Computed values

r²SCAN predicts that tetragonal ZrNb2W (P4/mmm, #123) has a convex hull distance ΔE_hull of 118 meV per atom, an energy of cohesion of 6.56 eV/atom, an electronic DOS g(EF) of 1.36 per eV per atom, a bare electronic specific heat coefficient γ of 12.80 mJ/(mol K²), a density of 10.3 g/cc and a formation energy per atom including spin-orbit coupling of 0.075 eV/atom.
r²SCAN predicts that tetragonal Ba8Zr3Sb4O24 (I4/mmm, #139) has a vib. entropy (50 K) of 70 J/(mol K), a vib. entropy (100 K) of 257 J/(mol K), a vib. entropy (200 K) of 624 J/(mol K), a vib. entropy (298 K) of 913 J/(mol K), a vib. entropy (600 K) of 1517 J/(mol K) and a vib. entropy (1000 K) of 1997 J/(mol K).
r2SCAN+rVV10 predicts that non-crystalline Zr–Bi–Ti–O (17.4 at.% Zr, 8.7 at.% Bi, 8.7 at.% Ti and 65.2 at.% O) (remark: a learned potential made the glass) has a phonon contribution to the entropy at 300 K of 2.47 k_B per atom and a zero-point energy (ZPE) of 65.5 meV per atom.
r2SCAN+rVV10 gives amorphous Si53N26H13O8 at 2.185 g/cm³ (remark: a learned potential made the glass) a phonon contribution to the entropy at 300 K of 1.64 k_B per atom and a zero-point energy (ZPE) of 108 meV per atom.
r²SCAN gives hexagonal Hf5CuPb3 (P63/mcm, #193) a convex hull distance ΔE_hull of 0.0 meV per atom, an energy of cohesion of 5.08 eV/atom, an electronic DOS g(EF) of 0.68 per eV per atom, a bare electronic specific heat coefficient γ of 14.49 mJ/(mol K²), a density of 13.77 g/cc and a formation energy per atom including spin-orbit coupling of -0.190 eV/atom.
r²SCAN predicts that orthorhombic Ba3Pt2Sn7 (Cmmm, #65) has a convex hull distance ΔE_hull of 87 meV per atom, an energy of cohesion of 4.02 eV/atom, an electronic DOS g(EF) of 0.53 per eV per atom, a bare electronic specific heat coefficient γ of 15.1 mJ/(mol K²), a density of 7.86 g/cc and a formation energy per atom including spin-orbit coupling of -0.657 eV/atom.
r²SCAN predicts that SrTiTeO6 (P-31c) has a constant-volume heat capacity at 50 K of 27.9 J/(mol K), a constant-volume heat capacity at 100 K of 67.5 J/(mol K), a constant-volume heat capacity at 200 K of 128.7 J/(mol K), a constant-volume heat capacity at 298 K of 165.6 J/(mol K), a constant-volume heat capacity at 600 K of 206.1 J/(mol K) and a constant-volume heat capacity at 1000 K of 217.8 J/(mol K).
r²SCAN gives rhombohedral YMgPd4Ga2 (R-3m, #166) a convex hull distance ΔE_hull of 59 meV per atom, an energy of cohesion of 4.25 eV/atom, an electronic DOS g(EF) of 0.38 per eV per atom, a bare electronic specific heat coefficient γ of 7.12 mJ/(mol K²) and a density of 8.43 g/cc.
r²SCAN predicts that orthorhombic YSc2RhGa3Ge2 (Amm2, #38) has a convex hull distance ΔE_hull of 6 meV per atom, an energy of cohesion of 4.62 eV/atom, an electronic DOS g(EF) of 0.25 per eV per atom, a bare electronic specific heat coefficient γ of 5.31 mJ/(mol K²) and a density of 6.52 g/cc.
PBEsol+DMFT at 600 K with a fixed double counting gives TiNiCu (I4mm) a smaller of the magnetic-ion shares of the valence and conduction band edge states in DMFT, taken as 0 when no gap exists or a wide band sets it of 0.00 % and an electronic heat capacity coefficient by DMFT of 3.87 mJ/(mol K²).
r²SCAN gives AlTaO4 (Pbcn) a V(300 K) of 10.10 Å³ per atom, a mass density at 300 K of 7.45 g/cc, a bulk modulus without zero-point or thermal effects of 262 GPa, a bulk modulus (0 K) of 256 GPa, a bulk modulus (300 K) of 255 GPa and a heat capacity Cp at 300 K of 105.6 J/(mol K). When it is measured, the volume is 10.06 Å³/atom (diffraction) and the density is 7.47 g/cm³ (alumotantite). When AlTaO4 (C2/m) is measured, the heat capacity is 97.08 J/(mol K) (polycrystal, 273 K, DSC).
r²SCAN predicts that HfTi4Nb2 (R-3m) has a convex hull distance ΔE_hull of 81 meV per atom, an energy of cohesion of 5.35 eV/atom, an electronic DOS g(EF) of 1.13 per eV per atom, a bare electronic specific heat coefficient γ of 18.62 mJ/(mol K²), a density of 7.17 g/cc and a formation energy per atom including spin-orbit coupling of 0.071 eV/atom.